Experimental results

Ba2Ni7F18 (P-1, 27 atoms per cell, diffraction) | measured | unit-cell volume 334 Å³
K3Cu8S6 (C2/m, 34 atoms per cell, diffraction) | measured | unit-cell volume 637 Å³
Ga4Sm9 (Ga4Sm9 type, I4/m, 26 atoms per cell) | measured | unit-cell volume 724 Å³
MoS2 (molybdenite, P63/mmc, Z = 2) | measured | unit-cell volume 105 Å³
KNiF3 (cubic perovskite, Pm-3m, Z = 1, 78 K) | measured | unit-cell volume 64 Å³
KSnAs (P63mc, 6 atoms per cell, 298 K, powder XRD) | measured | unit-cell volume 187 Å³
YMg (Pm-3m, 2 atoms per cell, diffraction) | measured | unit-cell volume 55 Å³
Sr3PbO (antiperovskite, Pm-3m, 5 atoms per cell) | measured | unit-cell volume 137 Å³
UCrC2 (Pnma, 16 atoms per cell) | measured | unit-cell volume 185 Å³
KPH2O4 (I-42d, Z = 4, diffraction) | measured | unit-cell volume 385 Å³
GdFe2 (Fd-3m, 24 atoms per cell, powder, energy-dispersive XRD at zero pressure) | measured | unit-cell volume 404 Å³
InAgO2 (R-3m, hexagonal axes, 12 atoms per cell, powder XRD) | measured | unit-cell volume 176 Å³
FeBe2 (C14, P63/mmc, 12 atoms per cell) | measured | unit-cell volume 106 Å³
CuSbS2 (orthorhombic chalcostibite, Pnma, 16 atoms per cell, powder XRD) | measured | unit-cell volume 332 Å³
GaS (hexagonal, layered, P63/mmc, 8 atoms per cell) | measured | unit-cell volume 173 Å³
C10H11NO2 (P-1, Z = 2, 120 K, diffraction) | measured | unit-cell volume 435 Å³
MgSiO3 (Pbca, Z = 16, diffraction) | measured | unit-cell volume 832 Å³
C7H4 (R3c, hexagonal axes, 198 atoms per cell, 277 K, diffraction) | measured | unit-cell volume 1850 Å³
K8ThMo6O24 (P-1, Z = 2, 293 K, diffraction) | measured | unit-cell volume 1300 Å³
CaMn6SiO12 (neltnerite, I41/acd, 160 atoms per cell) | measured | unit-cell volume 1690 Å³
YZn3 (Pnma, 16 atoms per cell, diffraction) | measured | unit-cell volume 298 Å³
Sb6Pb6S17 (P21212, Z = 2, diffraction) | measured | unit-cell volume 1430 Å³
InH9N3Cl3 (P-1, 32 atoms per cell, 293 K, diffraction) | measured | unit-cell volume 389 Å³
MnP4O11 (P21/c, Z = 4, diffraction) | measured | unit-cell volume 879 Å³
BaMn2As2 (tetragonal ThCr2Si2-type, I4/mmm, 10 atoms per cell, 10 K, neutron powder diffraction) | measured | unit-cell volume 232 Å³
SrFBiS2 (tetragonal LaOBiS2-type, P4/nmm, Z = 2, powder XRD) | measured | unit-cell volume 230 Å³
SnBi4Te7 (P-3m1, 12 atoms per cell, powder, X-ray diffraction) | measured | unit-cell volume 402 Å³
NaH (Fm-3m, Z = 4, powder, 300 K) | measured | unit-cell volume 116 Å³
ZrSi (Cmcm, Z = 4, powder, Debye-Scherrer X-ray diffraction) | measured | unit-cell volume 139 Å³
Cr3Ge (Pm-3n, Z = 2, powder) | measured | unit-cell volume 99 Å³
LaPdSi3 (tetragonal BaNiSn3-type, I4mm, 10 atoms per cell, 300 K, powder x-ray diffraction) | measured | unit-cell volume 183 Å³
Ag2ZnSnS4 (pirquitasite, stannite type, I-42m, 16 atoms per cell) | measured | unit-cell volume 362 Å³